Computed values

Calculations on TeSO5 in P-1, No. 2 with r2SCAN+rVV10 yield a 2p orbital population per O atom (occupied states) of 4.8 and an occupied O 2p band center relative to the valence band maximum of -2.94 eV.
With r2SCAN, we obtain for Ca2Pt4Ga3Sn in P-4m2 a closest Pt–Ga contact distance of 2.46 Å, a closest Pt–Sn contact distance of 2.64 Å and a closest Ca–Pt contact distance of 3.21 Å.
Calculations on Mn3Ga2O8 in C2/m, No. 12 with r2SCAN yield a magnetic moment per atom of 0.00 μB per atom.
Calculations on Rb3CdNi2F9 in P-3m1, No. 164 with r2SCAN+U shifted to the HSE06 gap yield a refractive index at 589 nm (E ⊥ c) of 1.55 and a refractive index nc at 589 nm of 1.56.
Calculations on a (0001) slab of Y3MgZn4 in R-3m, No. 166 (Zn-terminated, with Y beneath) with r2SCAN yield a WF of 3.82 eV.
Calculations on NaRaBS3 in C2/m with r2SCAN yield a 2p orbital population per B atom (occupied states) of 2.3, a 3p orbital population per S atom (occupied states) of 4.9 and an occupied S 3p band center relative to the valence band maximum of -2.01 eV.
Calculations on La2HfO5 in Cmcm, No. 63 with r2SCAN yield an electron effective mass along c of 0.48 m₀, an effective mass of electrons along the crystallographic a axis of 0.70 m₀ and an effective electron mass in the b direction of 0.75 m₀.
Calculations on ZrCo8Zn3 in P3m1, No. 156 with r2SCAN yield a ΔEf of -0.03 eV atom⁻¹.
With r2SCAN, we obtain for Fe3Si4 in C2/m, No. 12 a ΔEf of -0.08 eV atom⁻¹.
With mBEEF, we obtain for Li4RhAg3 in R-3m, No. 166 a density of electronic states g(E) within roughly 0.2 eV on either side of the Fermi level of 0.254 states/eV per atom.
With r2SCAN+rVV10, we obtain for MgIn2S4 in R-3m, No. 166 a mean atomic volume of 23.7 Å³/atom. Experiment gives MgIn2S4 (Fd-3m) a volume of 21.80 Å³/atom (diffraction).
With r2SCAN+rVV10, we obtain for a (001) slab of MgMnF4 in C2/c, No. 15 (film thickness 5.5 Å) (remark: doubtful: it includes the strain energy of another functional's geometry) a surface energy of 0.86 J/m^2.